{"formula": "CaCuO5P", "sg": "No. 15", "xc": "DFT (r2SCAN)", "formation energy [eV per atom]": -2.2}
{"formula": "BaGeN2", "sg": "No. 64", "xc": "DFT (r2SCAN)", "formation energy [eV per atom]": -0.7}
{"formula": "PdTl2H4", "sg": "I4/mmm", "xc": "r2SCAN+rVV10", "formation energy [eV per atom]": 0.2}
{"formula": "Mn2MoO5", "sg": "I41/amd", "xc": "r2SCAN+U", "formation energy [eV per atom]": -2.0}
{"formula": "C16 Zr2Ni", "sg": "I4/mcm", "xc": "DFT (r2SCAN)", "formation energy [eV per atom]": -0.3, "expt.": "formation enthalpy = -93.61 kJ/mol (298 K, direct synthesis calorimetry)"}
{"formula": "As2TeSe2", "sg": "No. 8", "xc": "DFT (r2SCAN)", "formation energy [eV per atom]": -0.1}
{"formula": "MoCaF6", "sg": "No. 148", "xc": "r2SCAN+U", "formation energy [eV per atom]": -3.3}
{"formula": "Li2Si7O15", "sg": "Aem2", "xc": "r2SCAN+rVV10", "formation energy [eV per atom]": -3.0}
{"formula": "VNb2C", "sg": "P63/mmc", "xc": "DFT-PBEsol", "remark": "not the ground state", "formation energy [eV per atom]": -0.2}
{"formula": "ThAgIn", "sg": "P63mc", "xc": "DFT-PBE", "formation energy [eV per atom]": -0.2}
{"formula": "chromium(II) sulfide", "sg": "No. 131", "xc": "DFT (r2SCAN)", "formation energy [eV per atom]": -0.8, "expt.": "CrS (phase not stated): formation enthalpy = -155.7 kJ/mol (298 K)"}
{"formula": "W2BeO7", "sg": "No. 34", "xc": "DFT (r2SCAN)", "formation energy [eV per atom]": -2.4}
{"formula": "BiTlO2", "sg": "No. 81", "xc": "r2SCAN+rVV10", "formation energy [eV per atom]": -1.1}
{"formula": "LiAgGe", "sg": "P63/mmc", "xc": "DFT-PBEsol", "formation energy [eV per atom]": -0.2}
{"formula": "TaU2", "sg": "No. 191", "xc": "DFT (r2SCAN)", "formation energy [eV per atom]": 0.0}
{"formula": "V2ScLuO8", "sg": "No. 119", "xc": "DFT (r2SCAN)", "formation energy [eV per atom]": -3.2}
{"formula": "Hg5O4I2", "sg": "P-1", "xc": "r2SCAN+D4", "formation energy [eV per atom]": -0.3}
{"formula": "ScAl3O6", "sg": "Cm", "xc": "DFT (r2SCAN)", "formation energy [eV per atom]": -3.4}
{"formula": "potassium hexafluoropalladate(IV)", "sg": "No. 164", "xc": "r2SCAN+rVV10", "formation energy [eV per atom]": -2.4, "expt.": "formation enthalpy = -2040 kJ/mol, or -2.349 eV per atom (at 298 K, by solution calorimetry)"}
{"formula": "Heusler LiAg2Sn", "sg": "Fm-3m", "xc": "LAK", "formation energy [eV per atom]": -0.1}
{"formula": "AgKF6", "sg": "No. 166", "xc": "DFT (r2SCAN)", "formation energy [eV per atom]": -1.5}
{"formula": "Ir5Sr2B4", "sg": "No. 69", "xc": "DFT (r2SCAN)", "formation energy [eV per atom]": -0.6}
{"formula": "InAg4Sr", "sg": "No. 187", "xc": "DFT (r2SCAN)", "formation energy [eV per atom]": -0.2}
{"formula": "CrN", "sg": "P42/mmc", "xc": "DFT (r2SCAN)", "formation energy [eV per atom]": -0.2, "expt.": "CrN (Fm-3m): formation enthalpy = -123.4 kJ/mol (298 K)"}